Compound; Space group; System; experiment; Method; Cell volume per atom [Å^3/atom]
Ba8GeN2; C2/m; -; -; r2SCAN+rVV10; 52.5
monoclinic N₂H₅BF₄; C2/c, monoclinic; -; volume = 8.85 Å³/atom (diffraction); r2SCAN+rVV10; 8.0
tetragonal SnInPt₂Ca; P4/nmm, tetragonal; -; -; r2SCAN; 22.2
orthorhombic GaPd₆Zr; Amm2, orthorhombic; +1% biaxial strain in the (001) plane; -; r2SCAN; 15.5
Co6NiTa2Si2; P3m1; -; -; MACE-MPA-0 (machine-learned potential); 12.3
orthorhombic Sr₅Si₂As₆; Pbam, orthorhombic; -; -; r2SCAN+rVV10; 26.8
orthorhombic BiAuCs₂; Cmcm, orthorhombic; -; -; r2SCAN+D3(BJ); 42.9
monoclinic CrV₃Zr₄As₄; P2₁/m, monoclinic; -; -; r2SCAN; 16.8